With TPSSh, we obtain for Rb2MgMnF6 (No. 225) (↑↓↑↓ spin stacking of (001) planes) a calculated E_g of 5.11 eV. With hybrid DFT (HSE06), we obtain for Zr on Sc's site in YScO3 (Ibca) (site 8c at 0.46 0 0.25) a PL FWHM (300 K, hole capture, initial charge 0) of 0.72 eV. Calculations on Na2Mn3Cl8 (No. 12) with r²SCAN+U shifted to the HSE06 gap yield a photon energy hν at the 1 per micron onset of direct absorption of 5.41 eV, a calculated absorption threshold measured from the band-gap energy of 0.27 eV, a photon energy hν at the 10 per micron onset of direct absorption of 6.42 eV, an α_direct at λ = 589 nm of 0.00 per μm and a maximum theoretical PV efficiency for a 0.5-micrometer-thick absorber (direct absorption only) of 0.0 %. With hybrid DFT (HSE06), we obtain for CuCNO (No. 186) a calculated minimum direct band gap of 3.334 eV. With r²SCAN+rVV10, we obtain for copper(111)/zirconium diselenide monolayer an unrelaxed work of separation W_sep of 1.05 J/m2, a vertical separation d_z at the interface of 2.34 Å, a work function Φ of the contact of 4.91 eV and a change in E_vac after adding the 2D layer of 0.0660 eV. With DFT (r2SCAN), we obtain for Ca3VO6 (No. 36) (remark: without LO-TO splitting) an ω_max(Γ) of 865 cm^-1. With DFT (r2SCAN), we obtain for Sr4O3 (No. 47) a calculated E_g of 0.00 eV. With DFT (r2SCAN), we obtain for calcium iridate (No. 167) a total magnetic moment per atom of 0.20 μ_B/atom. Measurements on CaIrO3 (Cmcm) find a saturation moment per atom of 0.008 μB (polycrystal, 5 K, SQUID magnetometry). Calculations on orthorhombic Pr2SiO4Te with DFT (r2SCAN) yield a number of electrons in occupied 5s states per Te atom of 1.7, a centroid of the occupied Te 5s PDOS (E_VBM = 0) of -10.34 eV, a number of electrons in occupied 5p states per Te atom of 4.6 and a centroid of the occupied Te 5p PDOS (E_VBM = 0) of -1.62 eV. Calculations on p-type transport in indium titanate (No. 63) with r²SCAN with spin–orbit coupling yield a S at carrier concentration 1e+18 cm⁻³ and T = 900 K of 792 μV K⁻¹, a S at carrier concentration 1e+19 cm⁻³ and T = 900 K of 593 μV K⁻¹, a S at carrier concentration 1e+20 cm⁻³ and T = 900 K of 395 μV K⁻¹ and a S at carrier concentration 1e+21 cm⁻³ and T = 900 K of 202 μV K⁻¹. With DFT (r2SCAN), we obtain for Cs2Rb3ReO6 (No. 12) a minimum rhenium–oxygen bond distance d_min of 1.90 Å, a minimum rubidium–oxygen bond distance d_min of 2.76 Å and a minimum cesium–oxygen bond distance d_min of 2.84 Å. With r²SCAN+rVV10, we obtain for a neutral In vacancy in InAlSb2 (No. 122) (In-rich chemical potentials) a formation energy of 3.02 eV.